Calculated properties

Q: What does DFT (r2SCAN) give for Ce(TeO₃)₂ (P2₁/c)?
A: The modulus of elasticity in shear is 27.0 GPa, the modulus of elasticity is 67.9 GPa, the transverse contraction ratio is 0.26, the mass per unit volume is 5.86 g/cm3, the inverse volume compressibility is 43.8 GPa and the universal anisotropy index (5G_V/GR + KV/KR − 6) is 0.58.

Task: estimate the DFT (PBEsol) result for bismuth telluride (R3̄m).
Answer: modulus of elasticity in shear 21 GPa and modulus of elasticity 53 GPa
As measured, it has a shear modulus of 18 GPa (polycrystal, 300 K, resonant ultrasound) and a Young's modulus of 47 GPa (polycrystal, 300 K, resonant ultrasound).

Q: What does DFT (r2SCAN) give for Na₂UW₂O₁₀ (P1̄)?
A: The modulus of elasticity in shear is 34.5 GPa, the modulus of elasticity is 87.0 GPa, the transverse contraction ratio is 0.26, the mass per unit volume is 6.60 g/cm3, the inverse volume compressibility is 45.9 GPa and the universal anisotropy index (5G_V/GR + KV/KR − 6) is 1.9.

Q: What does DFT (r2SCAN) give for SmRhIn (P6̄2m)?
A: The modulus of elasticity in shear is 32.9 GPa, the modulus of elasticity is 89.1 GPa, the transverse contraction ratio is 0.36, the mass per unit volume is 9.35 g/cm3, the inverse volume compressibility is 103 GPa and the universal anisotropy index (5G_V/GR + KV/KR − 6) is 0.40.

Task: estimate the DFT (r2SCAN) result for Ti₄FeRu (Amm2).
Answer: modulus of elasticity in shear 80.1 GPa, modulus of elasticity 203 GPa, transverse contraction ratio 0.27, mass per unit volume 6.51 g/cm3, inverse volume compressibility 144 GPa and universal anisotropy index (5G_V/GR + KV/KR − 6) 0.15

Task: estimate the r2SCAN+rVV10 result for NiAs-type scandium monotelluride (P6₃/mmc).
Answer: modulus of elasticity in shear 38.7 GPa, modulus of elasticity 98.1 GPa, transverse contraction ratio 0.27, mass per unit volume 5.66 g/cm3, inverse volume compressibility 68.6 GPa and universal anisotropy index (5G_V/GR + KV/KR − 6) 1.3
In the lab, it shows a density of 5.65 g/cm³ (hexagonal, 298 K).

Task: estimate the r2SCAN+U+rVV10 result for InCrCl₆ (C2).
Answer: modulus of elasticity in shear 11.1 GPa, modulus of elasticity 28.2 GPa, transverse contraction ratio 0.26, mass per unit volume 3.24 g/cm3, inverse volume compressibility 17.7 GPa and universal anisotropy index (5G_V/GR + KV/KR − 6) 2.2

Q: What does r2SCAN+rVV10 give for Rb₂Tl₄O₇ (P3̄1m)?
A: The modulus of elasticity in shear is 27 GPa and the modulus of elasticity is 72 GPa.

Q: What does DFT (r2SCAN) give for CaLaNi₄Si₄ (Cmmm)?
A: The modulus of elasticity in shear is 57 GPa and the modulus of elasticity is 147 GPa.

Task: estimate the DFT (r2SCAN) result for La₃Au₂In (P4/mmm).
Answer: modulus of elasticity in shear 19.9 GPa, modulus of elasticity 54.1 GPa, transverse contraction ratio 0.36, mass per unit volume 9.10 g/cm3, inverse volume compressibility 63.6 GPa and universal anisotropy index (5G_V/GR + KV/KR − 6) 0.33

Task: estimate the DFT (r2SCAN) result for ErMnGe (Pnma).
Answer: modulus of elasticity in shear 55.8 GPa, modulus of elasticity 138 GPa, transverse contraction ratio 0.23, mass per unit volume 8.46 g/cm3, inverse volume compressibility 85.0 GPa and universal anisotropy index (5G_V/GR + KV/KR − 6) 0.52

Q: What does DFT (r2SCAN) give for Ca₂PtAlO₆ (P2₁/c)?
A: The modulus of elasticity in shear is 87.2 GPa, the modulus of elasticity is 227 GPa, the transverse contraction ratio is 0.30, the mass per unit volume is 6.12 g/cm3, the inverse volume compressibility is 188 GPa and the universal anisotropy index (5G_V/GR + KV/KR − 6) is 0.14.